How well do first-principles methods describe hexagonal LaBr3 (P63/m)?

Lattice constant a: experiment: 7.971 Å; 7.965 Å | calculated: hybrid DFT (HSE06) 8.078 Å; BEEF-vdW 8.151 Å; DFT-PBE 8.142 Å; vdW-DF3-opt2 7.912 Å; DFT (r2SCAN) 8.072 Å; HSE06+D3 7.831 Å; PBE0 8.07 Å; rVV10 8.013 Å; r2SCAN+D3 7.976 Å; DFT-PBEsol 7.923 Å; r2SCAN+D4 8.008 Å; BLYP 8.504 Å; DFT (LDA) 7.793 Å; vdW-DF2 8.239 Å
Formation energy: experiment: -907.3 kJ/mol, or -2.351 eV/atom (formation enthalpy, powder, 298.15 K, solution calorimetry in HCl); -208 kcal/mol, or -2.25 eV/atom (formation enthalpy, 298 K); -218.7 kcal/mol, or -2.371 eV/atom (formation enthalpy); -907.09 kJ/mol, or -2.3503 eV/atom (formation enthalpy, 298 K) | calculated: DFT (LDA) -2.05 eV/atom; DFT-PBE -2.021 eV/atom; HSEsol -2.27 eV/atom; DFT-PBEsol -2.205 eV/atom; optB86b-vdW -2.072 eV/atom; PBE0 -2.268 eV/atom; MACE-MPA-0 (a learned potential that was trained on PBE), at its own relaxed structure and not DFT's -2.026 eV/atom; hybrid DFT (HSE06) -2.247 eV/atom; LAK -2.267 eV/atom; BEEF-vdW, with its ensemble's spread -2.049 eV/atom; BLYP -2.062 eV/atom; PET-OMat (a learned potential that was trained on PBE), at its own relaxed structure and not DFT's -2.027 eV/atom; DFT (r2SCAN) -2.303 eV/atom; rVV10 -2.044 eV/atom
Entropy at 300 K: experiment: 182 J/(mol K) (standard entropy, hexagonal, 298 K); 177.82 J/(mol K) (standard entropy, 298 K) | calculated: DFT-PBEsol 173.1 J/(K mol LaBr3)
Volume: experiment: 30.98 Å³/atom (diffraction) | calculated: DFT-PBEsol 30.23 Å³/atom; optB86b-vdW 30.63 Å³/atom; AM05 30.97 Å³/atom; r2SCANh 31.78 Å³/atom; r2SCAN+rVV10 30.95 Å³/atom; DFT-PBE 32.29 Å³/atom; PET-OMat (a learned potential that was trained on PBE), at its own relaxed structure and not DFT's 32.26 Å³/atom; LAK 32.78 Å³/atom; hybrid DFT (HSE06) 31.74 Å³/atom; BLYP 34.67 Å³/atom; PET-OMATPES (a learned potential that was trained on r2SCAN), at its own relaxed structure and not DFT's 31.72 Å³/atom; DFT (LDA) 29.05 Å³/atom; DFT (r2SCAN) 31.83 Å³/atom; B3LYP 33.87 Å³/atom
Heat capacity at 300 K: experiment: 99.56 J/(mol K) (heat capacity, 298 K); 24.429 cal/(mol K) (heat capacity, 298 K) | calculated: DFT-PBEsol 99.56 J/(K mol LaBr3)
Thermal expansion at 300 K: experiment: 13.46 10⁻⁶/K (hexagonal, single crystal, along c); 28.12 10⁻⁶/K (hexagonal, single crystal, in the basal plane, normal to the prismatic plane) | calculated: DFT-PBEsol 19.06 10⁻⁶/K